DFT results

the La-Y-Ni compound LaY2Ni in P4/mmm, no. 123 was studied in r²SCAN, where its volume equals 27 Å³/atom. rubidium barium lanthanum telluride (RbBa2LaTe4) in P2/m, no. 10 was studied in r²SCAN+rVV10, where its volume equals 41 Å³/atom. titanium niobium nitride (TiNbN2) in P4/mmm, no. 123 (-1.6% biaxial strain in the (001) plane) was studied in HSE06, where its volume equals 10 Å³/atom. Within HISS, the V-Ir-Al-In compound V4Ir6AlIn in I4/mmm, no. 139 is found to have a volume of 14 Å³/atom. Within r²SCAN, BaCa5Ga2O2 in I4/mmm is found to have a volume of 23 Å³/atom. the Zr-Mo-Ga compound Zr4MoGa3 in I4/mcm, no. 140 was studied in r²SCAN, where its volume equals 19 Å³/atom. Within r²SCAN, the Ca-Pd-Sn compound Ca2PdSn2 in P4/mbm, no. 127 is found to have a volume of 25 Å³/atom. aluminum titanium oxide (AlTi15O32) in P-4m2, no. 115 was studied in r²SCAN+U, where its volume equals 11 Å³/atom. Within PET-OMAD-S (machine-learned potential), magnesium copper tin antimonide (MgCuSn2Sb4) in I-4, no. 82 is found to have a volume of 31 Å³/atom. La2ScRhPd2Sn3 in Amm2, no. 38 was studied in r²SCAN, where its volume equals 22 Å³/atom. chromium manganese arsenide (CrMnAs) in F-43m, no. 216 was studied in r²SCAN, where its volume equals 16 Å³/atom. nickel vanadium telluride (NiVTe5) in Cmcm, no. 63 was studied in r²SCAN+rVV10, where its volume equals 25 Å³/atom. CsRbH2Br4 in I422, no. 97 was studied in PET-OMat-S (machine-learned potential), where its volume equals 35 Å³/atom. Within rev-vdW-DF2, BaZnOTe in R3m, no. 160 is found to have a volume of 26 Å³/atom. Ni2PtPd in P4/mmm was studied in EAM (force field), where its volume equals 13 Å³/atom. Within PBEsol, SnC in Fm-3m is found to have a volume of 13 Å³/atom. Ca2Cu2Al3 in C2/m was studied in r²SCAN, where its volume equals 20 Å³/atom. Within PET-OMAD-S (machine-learned potential), the Sr-Ca-Mg-Cu compound SrCaMg2Cu4 in P4/mmm, no. 123 is found to have a volume of 19 Å³/atom. Within PET-OMAD-S (machine-learned potential), the Ba-Sr-Mg-Bi compound Ba2SrMg2Bi4 in C2/m, no. 12 is found to have a volume of 34 Å³/atom. tantalum molybdenum carbide (Ta3Mo3C) in P2_1/m, no. 11 was studied in r²SCAN, where its volume equals 15 Å³/atom. Within MACE-MPA-0+D3(BJ) (machine-learned potential), potassium tantalate in C2/c, no. 15 is found to have a volume of 16 Å³/atom. Experimentally, KTaO3 (Pm-3m) has a volume of 12.69 Å³/atom (298 K, diffraction). Within r²SCAN, the Ti-Ta-Mo compound TiTa2Mo in P4/mmm, no. 123 is found to have a volume of 17 Å³/atom. strontium iridium gold germanide (Sr2Ir3AuGe4) in P-4m2, no. 115 was studied in r²SCAN, where its volume equals 19 Å³/atom. Bi2Y2Te3S3 in Pm was studied in rVV10, where its volume equals 31 Å³/atom. lead magnesium tin sulfide (Pb2MgSn2S5) in R-3m, no. 166 was studied in r²SCAN, where its volume equals 24 Å³/atom. Within HSE06, BeAg2SnTe4 in I-4 is found to have a volume of 30 Å³/atom. uranium zirconium carbide (UZrC2) in R-3m, no. 166 was studied in r²SCAN, where its volume equals 14 Å³/atom. lithium iron chloride (LiFeCl4) in Cmmm, no. 65 was studied in HSE06, where its volume equals 23 Å³/atom. Within r²SCAN, NdCdGa in P-62m is found to have a volume of 24 Å³/atom. potassium rubidium palladium hydride (KRb3Pd2H4) in Amm2, no. 38 was studied in MACE-MPA-0 (machine-learned potential), where its volume equals 23 Å³/atom. dysprosium copper germanide (DyCuGe) in P6_3mc, no. 186 was studied in r²SCAN0, where its volume equals 19 Å³/atom. Within r²SCAN+rVV10, francium yttrium zinc selenide (FrYZnSe3) in Cmcm, no. 63 is found to have a volume of 30 Å³/atom.